compound  space group  case  method  result  experiment
KCr2SbO6  P63/mcm  -  r2SCAN  maximum atomic magnetic moment μ_max 2.43 Bohr magnetons; μ_0M_s 0.00 T; ferromagnetic stabilization energy relative to the lowest competing magnetic order -7.5 meV per magnetic atom  -
Ta2Mo2CN  I-4m2  -  r2SCAN  frequency of the lowest Γ-point optical mode (negative values denote imaginary frequencies) 147.1 cm^-1  -
Zr2Rh3Si  R-3m  -  r2SCAN  theoretical density 9.05 g/cm³; cohesive energy 6.33 eV/atom; N(E_F) 0.52 per eV per atom  -
InAlO3  R3m  -  PBEsol  conduction-band effective mass 0.26 m_0  -
Li11Co6O18  Fdd2  -  r²SCAN+U  net spin moment 0.00 μB/atom  -
NaLiPb2F6  P3  -  r²SCAN+rVV10  theoretical density 6.55 g/cm³; decomposition energy (negative if stable) 80 meV/atom; cohesive energy 4.14 eV/atom  -
La2Si2Te  R-3m  -  r2SCAN  E_form -1.21 eV/atom  -
anatase HfO2  I41/amd  -  r2SCAN  E_form -3.90 eV/atom  HfO2 (phase not stated): formation enthalpy -271 kcal/mol (298 K)
Ti2IrGa8  P4/mmm  -  r2SCAN  theoretical density 8.02 g/cm³; decomposition energy (negative if stable) 61 meV/atom; cohesive energy 3.93 eV/atom; N(E_F) 0.40 per eV per atom  -
BaPd2As2  P4/mmm  -  r2SCAN  a* minus b* in the CIE L*a*b* colour space -6  -
K2MgPdF6  P4/mmm  -  r2SCAN  maximum atomic magnetic moment μ_max 1.20 Bohr magnetons; μ_0M_s 0.00 T; ferromagnetic stabilization energy relative to the lowest competing magnetic order -364 meV per magnetic atom  -
Rb2ZrF6  P-3m1  -  r2SCAN  static k value 7.9  -
(001) CoNi2Si6 surface  Immm  17.1 Å thick layer  PBE  WF 4.75 eV  -
BaHfFe2Si2  P4mm  -  PBE  E_form -0.36 eV/atom  -
SrMnSb2  P4/nmm  -  r2SCAN  average volume per atom 28.5 Å^3/atom  -
MnO  P4/nmm  -  r2SCAN  net spin moment 0.00 μB/atom  -
Zr2AsP  R-3m  -  r²SCAN+rVV10  theoretical density 6.21 g/cm³; cohesive energy 6.08 eV/atom; N(E_F) 0.434 per eV per atom  -
BaHoFe2O5  P4/mmm  -  r2SCAN  average volume per atom 12.6 Å^3/atom  volume 12.95 Å³/atom (diffraction)
Li5Pd  P6322  -  r2SCAN  average volume per atom 15.8 Å^3/atom  -
LiMnO2  P21/c  -  r2SCAN  theoretical density 4.29 g/cm³; decomposition energy (negative if stable) 32 meV/atom; cohesive energy 4.79 eV/atom  LiMnO2 (orthorhombic, Pmmn): density 4.2 g/cm³
NeRh4P12  Im-3  -  r2SCAN  shear modulus of elasticity 113 GPa; Young's modulus (Y) 275 GPa  -
HfF4  I4/mmm  -  r²SCAN+rVV10  E_form -3.97 eV/atom  HfF4 (monoclinic, C2/c): formation enthalpy -461.4 kcal/mol (298 K)
TaMoCo3Si  P63mc  -  r2SCAN  net spin moment 0.17 μB/atom  -
Ti2TaC2N  P-3m1  -  LDA  DOS within ~0.2 eV of E_F 0.336 states/eV per atom  -